DFT results

[r2SCAN] rhombohedral LaCuPBr (R-3m): r2SCAN gap without the coupling = 0.99 eV
[r2SCAN] orthorhombic CsSc(SeO₃)₂ (Pnma): r2SCAN gap without the coupling = 4.76 eV; vs experimental value: optical gap 5.2 eV (298 K, UV-vis diffuse reflectance)
[r2SCAN] monoclinic C₁₆H₁₀F₄O₂S₂ (C2/c): r2SCAN gap without the coupling = 2.81 eV
[r2SCAN] monoclinic Sr₂YVO₆ (C2/m): r2SCAN gap without the coupling = 1.93 eV
[r2SCAN] Rb6O(PO4)Cl (F-43m): r2SCAN gap without the coupling = 2.17 eV
[r2SCAN] KRhGeO4 (Imma): r2SCAN gap without the coupling = 1.65 eV
[r2SCAN] monoclinic Tl₂ZnBr₈ (C2/m): r2SCAN gap without the coupling = 1.54 eV
[r2SCAN] tetragonal Na₂YbGeO₄ (I-42m): r2SCAN gap without the coupling = 0.05 eV